First-principles data

cubic potassium hexafluoromanganate(IV) by r2SCAN + SOC → MAE density -0.013 MJ/m³, magnetocrystalline anisotropy energy -0.011 meV per magnetic atom
orthorhombic MnW5 (Cmmm) by r2SCAN + SOC → MAE density 4.76 MJ/m³, magnetocrystalline anisotropy energy 2.7 meV per magnetic atom, μ₀H_a 44 T, hardness parameter κ 8.92, theoretical maximum energy product 15 kJ/m³, spin contribution to the magnetization 0.27 T
tetragonal Fe2Ir9Rh (P4/mmm) by r2SCAN + SOC → MAE density 4.41 MJ/m³, magnetocrystalline anisotropy energy 2.3 meV per magnetic atom
rhombohedral Cr3Ga2V3 (R32) by r2SCAN + SOC → MAE density 0.25 MJ/m³, magnetocrystalline anisotropy energy 0.029 meV per magnetic atom, spin contribution to the magnetization 0.16 T
tetragonal CoRhTi6 (I4/mmm) by r2SCAN + SOC → MAE density -0.11 MJ/m³, magnetocrystalline anisotropy energy -0.084 meV per magnetic atom
tetragonal Cr2GaMn3 (P4/mmm) by r2SCAN + SOC → MAE density 0.10 MJ/m³, magnetocrystalline anisotropy energy 0.011 meV per magnetic atom, μ₀H_a 0.40 T, hardness parameter κ 0.55, theoretical maximum energy product 86 kJ/m³, spin contribution to the magnetization 0.66 T
hexagonal AuGaMn4N2 (P-6m2) by r2SCAN + SOC → MAE density 1.81 MJ/m³, magnetocrystalline anisotropy energy 0.29 meV per magnetic atom
orthorhombic Pd5V3 (Cmmm) by r2SCAN + SOC → MAE density 0.39 MJ/m³, magnetocrystalline anisotropy energy 0.096 meV per magnetic atom
tetragonal iron distannide (FeSn2) (I4/mcm) by r2SCAN + SOC → MAE density 0.68 MJ/m³, magnetocrystalline anisotropy energy 0.24 meV per magnetic atom
monoclinic MnPd6V2 (C2/m) by r2SCAN + SOC → MAE density 0.16 MJ/m³, magnetocrystalline anisotropy energy 0.045 meV per magnetic atom
cubic Al2FeIr (Fm-3m) by r2SCAN + SOC → MAE density 0.77 MJ/m³, magnetocrystalline anisotropy energy 0.24 meV per magnetic atom
cubic HfMn4Nb (F-43m) by r2SCAN + SOC → MAE density 0.87 MJ/m³, magnetocrystalline anisotropy energy 0.13 meV per magnetic atom
Sc2MgCo2 (Immm) by r2SCAN + SOC → MAE density 0.089 MJ/m³, magnetocrystalline anisotropy energy 0.024 meV per magnetic atom
monoclinic Co3Ni2Pt2 (C2/m) by r2SCAN + SOC → MAE density 3.36 MJ/m³, magnetocrystalline anisotropy energy 0.36 meV per magnetic atom, μ₀H_a 7.7 T, hardness parameter κ 1.87, theoretical maximum energy product 241 kJ/m³, spin contribution to the magnetization 1.10 T
orthorhombic LuMn2 (Cmcm) by r2SCAN + SOC → MAE density 1.59 MJ/m³, magnetocrystalline anisotropy energy 0.27 meV per magnetic atom
tetragonal CoMoTi6 (I4/mmm) by r2SCAN + SOC → MAE density 0.073 MJ/m³
hexagonal Co2Sc (P63/mmc) by r2SCAN + SOC → MAE density 0.60 MJ/m³, magnetocrystalline anisotropy energy 0.077 meV per magnetic atom, μ₀H_a 2.2 T, hardness parameter κ 1.26, theoretical maximum energy product 94 kJ/m³, spin contribution to the magnetization 0.69 T
trigonal Br6LiMnTl (P312) by r2SCAN + SOC → MAE density 0.0045 MJ/m³, magnetocrystalline anisotropy energy 0.0068 meV per magnetic atom
hexagonal Co3MnO8 (P63mc) by r2SCAN + SOC → MAE density -0.23 MJ/m³, magnetocrystalline anisotropy energy -0.041 meV per magnetic atom
hexagonal Al3Ca3MnSi2 (P-62m) by r2SCAN + SOC → MAE density -0.079 MJ/m³, magnetocrystalline anisotropy energy -0.091 meV per magnetic atom, spin contribution to the magnetization 0.23 T
rhombohedral CrKSe2 (R-3m) by r2SCAN + SOC → MAE density -0.040 MJ/m³, magnetocrystalline anisotropy energy -0.023 meV per magnetic atom, spin contribution to the magnetization 0.37 T [experimental value: saturation moment per atom 0.6825 μB (in a saturating field, 2 K, vibrating-sample magnetometry)]
tetragonal Al2CuFeIr2Zr2 (P-4m2) by r2SCAN + SOC → MAE density 2.09 MJ/m³, magnetocrystalline anisotropy energy 1.6 meV per magnetic atom
tetragonal Mn2NNiPt (P4/mmm) by r2SCAN + SOC → MAE density 2.16 MJ/m³, magnetocrystalline anisotropy energy 0.40 meV per magnetic atom
hexagonal CoIn2Ti6 (P-62m) by r2SCAN + SOC → MAE density 0.085 MJ/m³, magnetocrystalline anisotropy energy 0.028 meV per magnetic atom
ScMnCu4Al2 (P4/mmm) by r2SCAN + SOC → MAE density -0.10 MJ/m³, magnetocrystalline anisotropy energy -0.072 meV per magnetic atom, spin contribution to the magnetization 0.39 T
trigonal LiSe6Ti3 (P-3m1) by r2SCAN + SOC → MAE density -0.060 MJ/m³, magnetocrystalline anisotropy energy -0.038 meV per magnetic atom
orthorhombic MgMnSb (Pnma) by r2SCAN + SOC → MAE density 0.19 MJ/m³, magnetocrystalline anisotropy energy 0.076 meV per magnetic atom
orthorhombic Ni3Pd3Pt2 (Immm) by r2SCAN + SOC → MAE density 0.18 MJ/m³, magnetocrystalline anisotropy energy 0.041 meV per magnetic atom, spin contribution to the magnetization 0.48 T
MoCr2Pt9 (P4/mmm) by r2SCAN + SOC → MAE density -0.93 MJ/m³, magnetocrystalline anisotropy energy -0.52 meV per magnetic atom, spin contribution to the magnetization 0.48 T
tetragonal NiPt9Sn2 (P4/mmm) by r2SCAN + SOC → MAE density 1.32 MJ/m³, magnetocrystalline anisotropy energy 1.6 meV per magnetic atom, spin contribution to the magnetization 0.14 T
monoclinic chromium(III) selenide (Cr2Se3) (C2/m) by r2SCAN + SOC → MAE density 0.57 MJ/m³, hardness parameter κ 1.21, theoretical maximum energy product 97 kJ/m³, spin contribution to the magnetization 0.70 T
ScMnPt2 (I4/mmm) by r2SCAN + SOC → MAE density 0.60 MJ/m³, magnetocrystalline anisotropy energy 0.24 meV per magnetic atom, μ₀H_a 1.9 T, hardness parameter κ 1.07, theoretical maximum energy product 132 kJ/m³, spin contribution to the magnetization 0.81 T